composition, source, unit cell volume [Å³]
"Cr (bcc, Im-3m, 2 atoms per cell, 298 K)", measured, 23.89
"EuAl2Si2 (P-3m1, Z = 1, 295 K, powder X-ray diffraction)", measured, 109.7
"TbH9C4N2O8 (Pca21, Z = 4, 180 K, diffraction)", measured, 917.3
"Y(Fe2Si)2 (P42/mnm, 14 atoms per cell, polycrystal, 100 K, neutron powder diffraction)", measured, 194.7
"Fe3S4 (R-3m, hexagonal axes, 21 atoms per cell, diffraction)", measured, 359.8
"YPd2Pb (Fm-3m, 16 atoms per cell, diffraction)", measured, 311.4
"Cs3Ba4C3O9F5 (P63mc, 48 atoms per cell, 293 K, diffraction)", measured, 874.4
"Cu2S (high chalcocite, hexagonal, P63/mmc, Z = 2)", measured, 91.34
"Ca3Al2(SiO4)3 (grossular garnet, Ia-3d, 160 atoms per cell, single crystal, neutron and X-ray diffraction)", measured, 1666
"Mn2TiO4 (cubic spinel, Fd-3m, 56 atoms per cell, quenched from 1100-1200 C)", measured, 654
"MoSi2 (β, hexagonal, P6222, Z = 3)", measured, 119.5
"Be13Ca (D2_3, Fm-3c, Z = 8)", measured, 1103